Q: What does r2SCAN give for Al2PdNi3Hf2 in P-4m2, #115?
A: The V/N is 14.4 Å^3/atom.

Q: What does r2SCAN give for ZnScY2C in P4/mmm, #123?
A: The V/N is 21.5 Å^3/atom.

Q: What does PBEsol give for HgO in Pm-3m, #221?
A: The V/N is 13.1 Å^3/atom.
In the lab, HgO (Imm2) shows a volume of 16.13 Å³/atom (diffraction).

Q: What does r2SCAN+rVV10 give for C14H12Br2O2 in C2/c, #15?
A: The V/N is 10.8 Å^3/atom.

Task: estimate the PET-OMat-S (machine-learned potential) result for CuLa3 in Imm2, #44.
Answer: V/N 30.6 Å^3/atom

Task: estimate the HSEsol result for In2NP in P3m1, #156 (+1.5% biaxial strain in the (0001) plane).
Answer: V/N 20.1 Å^3/atom

Q: What does rVV10 give for TiSn3S6Te2 in P3m1 (-1.5% uniaxial strain along [11-20])?
A: The V/N is 24.8 Å^3/atom.

Task: estimate the PBEsol result for Ba3Ag3AuIn2 in Cm (+1% biaxial strain in the (100) plane).
Answer: V/N 28.9 Å^3/atom

Q: What does HSEsol give for HgCs2IBr3 in P21/m, #11?
A: The V/N is 42.7 Å^3/atom.

Task: estimate the r2SCAN result for Al3Pd2Sm in P6/mmm, #191.
Answer: V/N 17.8 Å^3/atom
In the lab, Al3Pd2Sm (P6/mmm) shows a volume of 17.76 Å³/atom (diffraction).

Q: What does r2SCAN+rVV10 give for CuPdBa in Pmmm, #47 (no spin)?
A: The V/N is 24.6 Å^3/atom.

Q: What does r2SCAN give for NaBiS2 in I41/amd (+1% uniaxial strain along [110])?
A: The V/N is 23.4 Å^3/atom.

Q: What does r2SCAN give for Rh2O3 in Pbca, #61?
A: The V/N is 10.4 Å^3/atom.

Task: estimate the PBEsol result for Zn4TiHf3 in Im-3m, #229.
Answer: V/N 16.7 Å^3/atom

Task: estimate the r2SCAN result for Bi2TlLi4K in P4/mmm, #123.
Answer: V/N 23.8 Å^3/atom

Task: estimate the r2SCAN+rVV10 result for TcSrCl6 in R-3, #148.
Answer: V/N 26.1 Å^3/atom

Task: estimate the r2SCAN result for Sn3Zn4Hg4PbO16 in P2, #3.
Answer: V/N 13.3 Å^3/atom

Q: What does r2SCAN+rVV10 give for NbFr2OF5 in I4mm, #107?
A: The V/N is 21.9 Å^3/atom.

Task: estimate the PET-OMAD-S (machine-learned potential) result for GaYGe in P2/m, #10 (1 + 1 superlattice).
Answer: V/N 21.1 Å^3/atom

Q: What does CHGNet 0.3.0 (machine-learned potential) give for Fe13Ge3 in Pm-3m (-0.75% uniaxial strain along [110])?
A: The V/N is 11.8 Å^3/atom.

Task: estimate the r2SCAN+rVV10 result for MnZrSe4 in P2/m.
Answer: V/N 23.4 Å^3/atom

Q: What does r2SCAN+U give for CoCrO4H2 in P-3m1?
A: The V/N is 8.0 Å^3/atom.

Q: What does r2SCAN+D3(BJ) give for PH2F3 in Cmcm (at 1.5 GPa) (remark: doubtful: it relaxed to a cell whose proportions differ from the given one's by over 8%)?
A: The V/N is 10.2 Å^3/atom.

Q: What does r2SCAN give for V3Al in P63/mmc?
A: The V/N is 13.9 Å^3/atom.